First-principles data

SG4 run on 4H-Ge finished: lowest zone-centre optic mode frequency (negative when imaginary) = 38.01 cm-1
hybrid DFT (HSE06) run on K2ZnGeCl6 (R3, No. 146), +1.5% biaxial strain in the (10-10) plane finished: lowest zone-centre optic mode frequency (negative when imaginary) = 31.88 cm-1
CHGNet 0.3.0 (machine-learned potential) run on strontium bismuth oxide (Sr2Bi2O7) (Imma, No. 74) finished: lowest zone-centre optic mode frequency (negative when imaginary) = -89.88 cm-1
DFT-PBEsol run on IrRhZnGa intermetallic (F-43m, No. 216), +3% biaxial strain in the (110) plane, other dimensions held finished: lowest zone-centre optic mode frequency (negative when imaginary) = 131.0 cm-1
SevenNet-l3i5 (machine-learned potential) run on HfV3CN3 (Amm2, No. 38) finished: lowest zone-centre optic mode frequency (negative when imaginary) = 64.98 cm-1
DFT-PBEsol run on ordered BaSi0.5Ge0.5O3 (Fm-3m, No. 225) (remark: doubtful: two programs disagree under PBEsol) finished: lowest zone-centre optic mode frequency (negative when imaginary) = -105.5 cm-1
hybrid DFT (HSE06) run on Cu3Au-type Ni3Sn, +1.5% biaxial strain in the (001) plane finished: lowest zone-centre optic mode frequency (negative when imaginary) = 134.3 cm-1
MACE-MPA-0 (machine-learned potential) run on Ca2Pd3Ga intermetallic (R-3m, No. 166) finished: lowest zone-centre optic mode frequency (negative when imaginary) = 71.61 cm-1
rVV10 run on FeSi2 (P4/mmm), +1% uniaxial strain along [001] finished: lowest zone-centre optic mode frequency (negative when imaginary) = 223.2 cm-1
DFT-PBEsol run on tantalum titanium silicide (TaTiSi) (I4/mmm, No. 139) finished: lowest zone-centre optic mode frequency (negative when imaginary) = 101.5 cm-1
HSE06+D3 run on stibnite Sb2S3 finished: lowest zone-centre optic mode frequency (negative when imaginary) = 18.76 cm-1
DFT-PBEsol run on barium iron rhodium phosphide (BaFeRhP2) (I-4m2, No. 119), +0.5% uniaxial strain along [001] finished: lowest zone-centre optic mode frequency (negative when imaginary) = 88.76 cm-1
PET-OMat-S (machine-learned potential) run on Mg6GeO8 (Fm-3m, No. 225) finished: lowest zone-centre optic mode frequency (negative when imaginary) = 196.8 cm-1, orientation-averaged phonon thermal conductivity at room temperature = 11.80 W/m·K, mean κ_lat of the monoisotopic crystal at room temperature = 12.08 W/m·K
DFT (r2SCAN) run on AuGaSSe (I212121) finished: lowest zone-centre optic mode frequency (negative when imaginary) = -28.56 cm-1
hybrid DFT (HSE06) run on Pb2MgN6C6O6 (R-3, No. 148), on the lattice of Ba2MgN6C6O6 finished: lowest zone-centre optic mode frequency (negative when imaginary) = 16.81 cm-1
PET-MAD-S 1.6 (machine-learned potential) run on ZrVSn intermetallic (P4/nmm, No. 129) finished: lowest zone-centre optic mode frequency (negative when imaginary) = 79.20 cm-1
PET-OMAD-S+D3(BJ) (machine-learned potential) run on H3F2 (P1), at 6 GPa finished: lowest zone-centre optic mode frequency (negative when imaginary) = 86.31 cm-1
DFT (r2SCAN) run on RbAgSb2S4 (C2, No. 5), on the lattice of RbKSb2S4 (remark: doubtful: a control may not isolate what it is meant to, or may not be quite as described) finished: lowest zone-centre optic mode frequency (negative when imaginary) = -79.42 cm-1
DFT (r2SCAN) run on indium nitride (InN) (F-43m, No. 216), +1.2% biaxial strain in the (001) plane finished: lowest zone-centre optic mode frequency (negative when imaginary) = 443.5 cm-1, orientation-averaged phonon thermal conductivity at room temperature = 117.4 W/m·K, κ_L perpendicular to c at room temperature = 117.7 W/m·K, c-axis component of the lattice thermal conductivity tensor at room temperature = 116.9 W/m·K, mean κ_lat of the monoisotopic crystal at room temperature = 119.0 W/m·K [observed: unstrained InN (P63mc): thermal conductivity = 120 W/(m K) (295 K), thermal conductivity = 1.2 W/(cm K), or 120 W/(m K); unstrained InN (wurtzite, P63mc): thermal conductivity = 1 W/(cm K) (300 K)]
DFT (r2SCAN) run on Cs2Al2P2S (C2/m) finished: lowest zone-centre optic mode frequency (negative when imaginary) = 51.18 cm-1
SevenNet-l3i5 (machine-learned potential) run on hexagonal VSi2, +1.5% shear strain between [11-20] and [1-100] finished: lowest zone-centre optic mode frequency (negative when imaginary) = 122.0 cm-1
DFT (r2SCAN) run on NaLiCuPS4 (I-4, No. 82), +0.8% biaxial strain in the (001) plane finished: lowest zone-centre optic mode frequency (negative when imaginary) = 74.82 cm-1, mean clamped-ion dielectric constant = 5.077, mean long-wavelength refractive index = 2.253, Δn (n_e − n_o) = -0.005
DFT (r2SCAN) run on tantalum niobium carbide (TaNbC) (Fmmm, No. 69) finished: lowest zone-centre optic mode frequency (negative when imaginary) = 143.7 cm-1
DFT-PBEsol run on tetragonal Fe2B (I4/mcm), at 4 GPa finished: lowest zone-centre optic mode frequency (negative when imaginary) = 181.5 cm-1
DFT-PBEsol run on lanthanum aluminum tungsten oxide (LaAlWO6) (P312, No. 149) finished: lowest zone-centre optic mode frequency (negative when imaginary) = 101.7 cm-1, mean clamped-ion dielectric constant = 4.523, mean long-wavelength refractive index = 2.127
PET-OMat-S (machine-learned potential) run on α-Li3BN2 finished: lowest zone-centre optic mode frequency (negative when imaginary) = 111.0 cm-1
hybrid DFT (HSE06) run on PbSnTe2 (R3m), +1.2% uniaxial strain along [1-100] finished: lowest zone-centre optic mode frequency (negative when imaginary) = 40.69 cm-1
hybrid DFT (HSE06) run on cadmium zinc indium oxide (CdZn2In2O6) (R3m, No. 160), at 5 GPa finished: lowest zone-centre optic mode frequency (negative when imaginary) = 42.53 cm-1
DFT (r2SCAN) run on AlSiP (P3m1, No. 156) finished: lowest zone-centre optic mode frequency (negative when imaginary) = 100.4 cm-1, orientation-averaged phonon thermal conductivity at room temperature = 92.76 W/m·K, κ_L perpendicular to c at room temperature = 96.91 W/m·K, c-axis component of the lattice thermal conductivity tensor at room temperature = 84.47 W/m·K, mean κ_lat of the monoisotopic crystal at room temperature = 94.33 W/m·K
DFT (r2SCAN) run on K5H4I (Immm) finished: lowest zone-centre optic mode frequency (negative when imaginary) = -48.74 cm-1, mean clamped-ion dielectric constant = 2.624, mean long-wavelength refractive index = 1.620
PET-OMat-S (machine-learned potential) run on HfTiW (Imma) finished: lowest zone-centre optic mode frequency (negative when imaginary) = 84.98 cm-1
DFT (r2SCAN) run on copper zirconium phosphide (Cu2ZrP2) (P-3m1, No. 164), +1.5% uniaxial strain along [0001] finished: lowest zone-centre optic mode frequency (negative when imaginary) = 108.0 cm-1